crystal & symmetry & case & method & calculated electronic band gap [eV] & experimental value \\
\hline
rhombohedral InGaN$_2$ & #166 & - & DFT-r2SCAN & 1.04 & In0.5Ga0.5N (alloy, wurtzite, P63mc): band gap = 1.75 eV (film, 295 K, optical absorption) \\
rhombohedral KLuS$_2$ & #166 & - & HSE06+D3 & 3.20 & optical gap = 4.03 eV (at room temperature, by photoluminescence excitation, on Eu-doped single-crystalline platelets) \\
rhombohedral Ca$_2$ScTaO$_6$ & #146 & - & DFT-r2SCAN & 4.59 & - \\
CaSiP2 & I-42d & - & DD-r2SCANH & 2.17 & - \\
cubic Sr$_3$NBi & #221 & - & GW (G₀W₀@PBE) & 0.54 & band gap = 0.89 eV (powder, diffuse reflectance) \\
TlCu2I3 & Cmcm & - & r2SCAN+rVV10 & 2.12 & - \\
orthorhombic Cd$_2$SnO$_4$ & - & - & DFT-HSE06 & 2.06 & - \\
orthorhombic KAuS & #63 & - & HSEsol & 2.89 & - \\
rhombohedral Al4C3 & R-3m & at 12 GPa & DFT-HSE06 & 2.18 & Al4C3 (R-3m) at ambient pressure: band gap = 3.0 eV (approximate value) \\
cubic TiMo & #221 & - & DFT-PBEsol & 0.00 & - \\
rhombohedral Sr$_2$NCl & #166 & - & HSE06@PBE & 3.02 & - \\
rhombohedral CsBaLuF$_6$ & #146 & - & DFT-HSE06 & 8.40 & - \\
cubic LiZnN & #216 & - & GW (G₀W₀@PBE) & 1.29 & band gap = 1.98 eV (photoacoustic spectroscopy) \\
orthorhombic CdTe$_5$ & #53 & - & DFT-PBEsol & 0.00 & - \\
rhombohedral Be$_2$(BO$_3$)Br & #155 & - & DFT-HSE06 & 6.33 & - \\
tetragonal K$_2$HgF$_4$ & #139 & - & DFT-HSE06 & 3.58 & - \\
orthorhombic Ca$_2$Ir$_2$Si & #71 & - & DFT-r2SCAN & 0.00 & - \\
hexagonal Mg$_2$ZnBN$_3$ & #194 & - & DFT-r2SCAN & 1.25 & - \\
tetragonal Pd$_6$PbBi & #123 & - & DFT-r2SCAN & 0.00 & - \\
InAs & P63mc & on the lattice of InP & PBE0 & 1.87 & InAs (wurtzite, P63mc): band gap = 0.44 eV (nanostructure, 300 K, polarized photocurrent spectroscopy) \\
tetragonal LiCaSiPN$_4$ & #82 & - & DFT-HSE06 & 6.19 & - \\
rhombohedral GaSi$_2$P & #160 & - & G0W0 with spin-orbit coupling & 1.63 & - \\
rhombohedral Mg$_4$ZnTe$_5$ & #160 & - & DFT-HSE06 & 2.50 & - \\
orthorhombic SrAlSbTe$_4$ & #62 & - & DFT-r2SCAN & 1.40 & - \\
Ta2ZrC3 & I4/mmm & - & optB88-vdW & 0.00 & - \\
tetragonal BaBi$_2$Sb & #123 & - & optB86b-vdW & 0.00 & - \\
monoclinic NaSbSe$_2$ & #15 & - & DFT-HSE06 & 0.84 & NaSbSe2 (Fm-3m): band gap = 1.3 eV (298 K, approximate) \\
orthorhombic CuZn$_3$ & #62 & - & DFT-r2SCAN & 0.00 & - \\
VWSSe3 & P3m1 & on the lattice of NbWSSe3 & rev-vdW-DF2 & 0.00 & - \\
hcp Li & - & uniaxially strained by -3% along [0001] & revPBE+D3(BJ) & 0.00 & unstrained Li (phase not stated): band gap = 0 eV (a metal, no gap) \\
TiSiC2 & P-4m2 & on the lattice of GeSiC2 & DFT-PBEsol & 0.49 & - \\
orthorhombic SnClF & #62 & - & DFT-r2SCAN & 3.77 & - \\